CsN3(100) [I4/mcm] grown on BiVO4(11-1) [C2/c] | r2SCAN+rVV10 | ideal work of separation (W_sep) 0.583 J/m² | closest atomic contact across the interface 2.61 Å | interface dipole Δ -0.512 eV
Ba2 O5 Sc2 (Pbam), holes | r2SCAN+SOC (remark: The holes are so heavy that they may hop rather than move in bands, which the calculation assumes) | maximum PF/τ at 300 K 11 ×10¹⁰ W/(m K² s) | maximum PF/τ at 600 K 18 ×10¹⁰ W/(m K² s) | maximum PF/τ at 900 K 21 ×10¹⁰ W/(m K² s)
YMo6Se4S4 (P1) | r²SCAN | C45 0.5 GPa | C46 -7.9 GPa | C56 10.4 GPa
Fr1 Lu1 Mo2 O8 (P-3m1) | r2SCAN+U (remark: without LO-TO splitting) | highest Γ-point phonon frequency 975 cm^-1
Hg2 S3 Zn1 (Cmc21) | GW (G₀W₀@r2SCAN) | calculated electronic band gap 1.27 eV
Zn5Se4S (R3m) | HSE | calculated direct band gap 2.50 eV | calculated band gap with SOC 2.36 eV; vs experiment: ZnS0.2Se0.8 (P63mc): band gap = 2.84 eV (nanostructure, UV-vis absorption edge)
In1 La5 Mg4 (P4/mmm) | r²SCAN | net magnetization 0.00 Bohr magnetons per atom
Cu2 Ru1 Sc2 (I4/mmm) | r²SCAN | bare plasma frequency ωpl 4.26 eV | rms electron group velocity at EF 5.18 ×10⁵ m/s | ρ0λ product 14.9 ×10⁻¹⁶ Ω m² | minimum plasma frequency 4.24 eV | maximum Drude plasma frequency 4.29 eV | figure of merit ρλ along the optimal transport axis 14.8 ×10⁻¹⁶ Ω m²
gray arsenic | optB88-vdW, Reuss's bound, as under hydrostatic pressure | bulk elastic modulus 28 GPa; vs experiment: bulk modulus = 59 GPa
Pt1 Rh1 V1 (Cmcm) | r²SCAN | DOS at EF 0.76 per eV per atom
Hf2 Sc1 (C2/c) | r²SCAN | formation energy 0.00 eV atom⁻¹
tricobalt diphosphide (Co3P2) (P-4m2) | r2SCAN+SOC | spin magnetization 0.06 T
CaTiAs2O8 (C2/m) | MACE-MPA-0 (machine-learned potential) | volume per atom 13.8 Å^3/atom
Al1 In1 Se2 Te2 Zn1 (P1) | r²SCAN (remark: signs depend on the cell's orientation) | nonlinear optical coefficient d14 -47.2 pm/V | nonlinear optical coefficient d32 9.59 pm/V | nonlinear optical coefficient d23 -8.60 pm/V | nonlinear optical coefficient d11 -7.15 pm/V | nonlinear optical coefficient d31 -6.98 pm/V | nonlinear optical coefficient d22 -6.19 pm/V
Hg1 Te8 Zn7 (P3m1) | r²SCAN (remark: without LO-TO splitting) | highest Γ-point phonon frequency 200 cm^-1
Sb2AsS2 (C2/m) | HSE06+SOC | number density of carriers of each sign without doping at 300 K 7e+13 cm^-3 | number density of carriers of each sign without doping at 600 K 6.4e+16 cm^-3 | number density of carriers of each sign without doping at 900 K 8.9e+17 cm^-3
Al2Mo3W2 (R-3m) | PET-OMat-S (machine-learned potential) | formation energy -0.05 eV atom⁻¹
Ba3Nb2O8(0001) [R-3m]/MoSe2(0001) [P63/mmc] stack | r2SCAN+rVV10 with HSE06 band edges | ΔEv (film relative to the substrate) -0.314 eV | ΔEc (film relative to the substrate) 4.47 eV
Ca2CmSbO6 (Pc) | r²SCAN | volume per atom 13.4 Å^3/atom
C4H7BrINS2 (Cc) | r2SCAN+rVV10 | hydrostatic pressure coefficient of the energy gap -27.3 meV/GPa | calculated V(dE_g/dV) 0.36 eV | calculated direct band gap deformation potential ∂Eg,dir/∂ln V 0.36 eV | B 13.1 GPa
Ni1 Pt4 V5 (P4/mmm) | r²SCAN | volume per atom 13.8 Å^3/atom
C8H16CaO9P2 (C2/c) | r2SCAN+rVV10 | electron effective mass 2.00 m0
Nb3B2 (P4/mbm) | r2SCAN+SOC (remark: The undoped crystal's own electrons and holes change the coefficient by 10 μV/K or more up to 10²¹ per cm³ at 300 K, up to 10²¹ at 600 K and up to 10²¹ at 900 K, and the second set's often at heavier doping and lower temperature too. Those values hang on the overlap, and on giving electrons and holes the same relaxation time. r2SCAN can close a real gap) | undoped conductivity σ along lattice vector a divided by scattering time τ at 300 K 350 ×10¹⁸ per Ω m s | undoped conductivity σ along lattice vector a divided by scattering time τ at 600 K 350 ×10¹⁸ per Ω m s | undoped conductivity σ along lattice vector a divided by scattering time τ at 900 K 350 ×10¹⁸ per Ω m s | σc/τ (undoped, 300 K) 570 ×10¹⁸ per Ω m s | σc/τ (undoped, 600 K) 560 ×10¹⁸ per Ω m s | σc/τ (undoped, 900 K) 560 ×10¹⁸ per Ω m s
Br6 Ge1 Mg2 (P-31m) | HSE | calculated electronic band gap 3.98 eV